Computed values

With r2SCAN+rVV10, we obtain for trigonal Cs6O2Te [P31m] a mean atomic volume of 41.1 Å^3/atom.
With PBEsol, we obtain for TiNb3CN3 [R3m] a mean atomic volume of 10.4 Å^3/atom.
Calculations on nickel with revPBE+D3 yield a mean atomic volume of 10.4 Å^3/atom. In experiments on it, the volume is 10.94 Å³/atom (diffraction).
With r2SCAN, we obtain for rhombohedral MgNiAs [R-3m] a mean atomic volume of 15.5 Å^3/atom.
With r2SCAN, we obtain for cubic Ca12MgZn6 [Im-3] a mean atomic volume of 31.4 Å^3/atom.
With r2SCAN+rVV10, we obtain for monoclinic Sn5S2I6 [C2/m] a mean atomic volume of 34.1 Å^3/atom.
With r2SCAN+rVV10, we obtain for tetragonal ordered YSe0.75S0.25 [P4/mmm] a mean atomic volume of 23.0 Å^3/atom.
Calculations on SrSn3Cl8 [Pm-3m] with r2SCAN+rVV10 yield a mean atomic volume of 27.2 Å^3/atom.
With r2SCAN, we obtain for rhombohedral VPbO2 [R-3m] (+2% uniaxial strain along [1-100]) a mean atomic volume of 14.4 Å^3/atom.
With MACE-MPA-0 (machine-learned potential), we obtain for hexagonal ScTaN2 [P63/mmc] a mean atomic volume of 10.8 Å^3/atom.
Calculations on tetragonal Rb2PbI2F2 [I4/mmm] with r2SCAN+rVV10 yield a mean atomic volume of 31.1 Å^3/atom.
With r2SCAN, we obtain for monoclinic Li3Ba2NbN4 [C2/c] a mean atomic volume of 15.4 Å^3/atom.
Calculations on orthorhombic LiAg2IBr2 [Cmc21] with r2SCAN+rVV10 yield a mean atomic volume of 29.7 Å^3/atom.
With HSE06+D3, we obtain for tetragonal Ga4GeSb2Te [I-42m] a mean atomic volume of 26.6 Å^3/atom.
Calculations on trigonal Cs3PmSb2O6 [P-3m1] with r2SCAN yield a mean atomic volume of 23.0 Å^3/atom.
Calculations on Pb4ZnSe2Te3 [R3m] with HSE06 yield a mean atomic volume of 31.2 Å^3/atom.
With r2SCAN, we obtain for tetragonal LaPtCuSi2 [I-4m2] a mean atomic volume of 17.7 Å^3/atom.
Calculations on rhombohedral LaUN2 [R-3m] with r2SCAN yield a mean atomic volume of 16.3 Å^3/atom.
With PET-OMat-S (machine-learned potential), we obtain for tetragonal ZnPdCu2 [P4/mmm] a mean atomic volume of 13.2 Å^3/atom.
Calculations on tetragonal NaAgTlPO4 [I-4] with MACE-MPA-0 (machine-learned potential) yield a mean atomic volume of 15.6 Å^3/atom.
Calculations on monoclinic C16H11BrO [P21/c] (at 1 GPa) with HSE06+D3 yield a mean atomic volume of 9.8 Å^3/atom. In the lab, C16H11BrO (P21/c) at ambient pressure shows a volume of 10.64 Å³/atom (153 K, diffraction).
With EAM (force field), we obtain for tetragonal Ti2CoPd [P4/mmm] a mean atomic volume of 15.4 Å^3/atom.
With r2SCAN, we obtain for ScInIrO6 [P-31c] a mean atomic volume of 11.9 Å^3/atom.
With r2SCAN, we obtain for rhombohedral ordered Sr0.75Ca0.25Si2 [R32] a mean atomic volume of 22.9 Å^3/atom.